Calculations on TmPt2Si2 (I4/mmm) with r²SCAN yield a spin polarisation of the current, negative for the minority spin of 0.0 %, a lowest plasma frequency of any direction of 4.84 eV, a highest plasma frequency of any direction of 5.90 eV, a resistivity times mean free path of 11.1 10⁻¹⁶ Ω m², a resistivity times mean free path, along the best axis of 9.1 10⁻¹⁶ Ω m² and a resistivity times mean free path, along the worst axis of 12.5 10⁻¹⁶ Ω m².
Calculations on Be1 O4 Si1 Sr1 (P63) with r²SCAN yield a density of 3.72 g/cm³, an energy above competing phases of 2 meV/atom and a cohesive energy of 6.27 eV/atom.
Calculations on RhTe2 (C2/m) with PET-OMAD, quasi-harmonic to first order (on a structure that the potential relaxed and DFT didn't) yield a mean linear thermal expansion at 300 K by a learned potential of 11.6 10⁻⁶/K, a mean linear thermal expansion from 300 to 1000 K by a learned potential of 11.9 10⁻⁶/K and a mean Grüneisen parameter at 300 K by a learned potential of 1.66.
Calculations on monoclinic Na2CoSiO4 with GGA-PBE yield a volume of 13.0 Å³ per atom.
Calculations on Pd1 S3 Se1 Zr2 (Pm) with r²SCAN yield a formation energy of -1.47 eV per atom.
With r²SCAN, we obtain for Sc7Zr6B16 (R-3m) (remark: the magnetic order is undecided) a largest atomic moment of 0.44 μB, a magnetisation of 0.09 T and a size of the spin polarisation at Fermi level of 8 %.
Calculations on Ru4 Si3 Te1 (R3) (spin-restricted) with r²SCAN yield a formation energy of -0.26 eV per atom.
Calculations on CaNi2PtO6 (C2) with r²SCAN yield a formation energy of -1.42 eV per atom.
With Boltzmann equation in PET-MAD, on a structure that the potential relaxed and DFT didn't, we obtain for Cl4 Li2 Mg1 (R-3) (temperature: 300) a mean lattice thermal conductivity at 300 K by the Boltzmann equation in a learned potential of 0.65 W/(m K), a lattice thermal conductivity in its best direction at 300 K by the Boltzmann equation in a learned potential of 0.84 W/(m K), a lattice thermal conductivity in its worst direction at 300 K by the Boltzmann equation in a learned potential of 0.55 W/(m K), a ratio of the best direction's lattice thermal conductivity to the worst's at 300 K by the Boltzmann equation in a learned potential of 1.53, a mean lattice thermal conductivity with one isotope of each element at 300 K by the Boltzmann equation in a learned potential of 0.65 W/(m K) and a mean width of the phonons, as a share of their frequency, at 300 K by the Boltzmann equation in a learned potential of 6.8 %.
With r²SCAN, we obtain for La1 Pd5 (P6/mmm) a density of 10.07 g/cm³, an energy above competing phases of -36 meV/atom, a cohesive energy of 4.67 eV/atom and a states at Fermi level of 0.99 per eV per atom.
Calculations on CdTe–ZnTe alloy (50% ZnTe) doped with As to 10^17.3 cm⁻³ and grown at 600 °C at anion share 0.1 with our DFT code (r2SCAN) yield a log10 of the holes per cm³ of 17.24, an acceptor level of 0.0482 eV and a supersaturation of -0.820 eV.
Calculations on NaBiS2 (Fdd2) with HSE06+D3 yield a calculated band gap of 1.54 eV. When NaBiS2 (alloy, Fm-3m) is measured, the band gap is 1.4 eV (nanostructure, optical absorption).
With GGA-PBE, we obtain for the (100) face of K1 Mn1 P1 (P4/nmm) (film thickness 9.5 Å) (remark: not the ground state) a work function of 2.86 eV.
Calculations on F1 O6 P2 Sc1 (I-42d) with r²SCAN (remark: without LO-TO splitting) yield a highest zone-center phonon frequency of 1335 cm⁻¹.
With HSE, we obtain for KCuZrSe3 (Cmmm) a calculated band gap of 0.93 eV. When KCuZrSe3 (Cmcm) is measured, the band gap is 0.9 eV (powder, diffuse reflectance).
Calculations on Au1 K1 Pd3 Sr1 (R3m) with r²SCAN yield a volume of 20.6 Å³ per atom.
Calculations on SnS with 50% SnSe, doped with 10^17.5 cm⁻³ K, grown at 400 °C with anion share 0.9 with VASP (PBEsol with hybrid band edges) yield a log10 of the holes per cm³ of 18.55, an acceptor level of 0.00237 eV and a supersaturation of -0.314 eV.
Calculations on NiAs-type BaO with DD-r2SCANH with spin-orbit coupling yield a calculated band gap of 4.70 eV. Measurements on BaO (rocksalt, Fm-3m) find a band gap of 4.0 eV.
With GGA-PBEsol, we obtain for C2 Si1 Zr1 (R3m) a lowest optical phonon at the zone centre (negative if imaginary) of 128.4 cm⁻¹.
With r²SCAN, we obtain for B2 N9 U9 (Cmmm) a formation energy of -1.42 eV per atom.
Calculations on Li7Zn13 (R3) (no spin) with r²SCAN yield a formation energy of -0.13 eV per atom.
With GGA-PBEsol, we obtain for beta-NaN3 a static dielectric constant of 5.0. Experimentally, it has a static permittivity of 6.4.
Calculations on LaCoSi2 (Cmcm) with GGA-PBEsol yield a calculated band gap of 0.00 eV.
With HSE, we obtain for Ge1 P1 Sb1 Zn1 (P2221) a calculated least direct gap of 1.33 eV and a calculated band gap with spin-orbit coupling of 1.19 eV.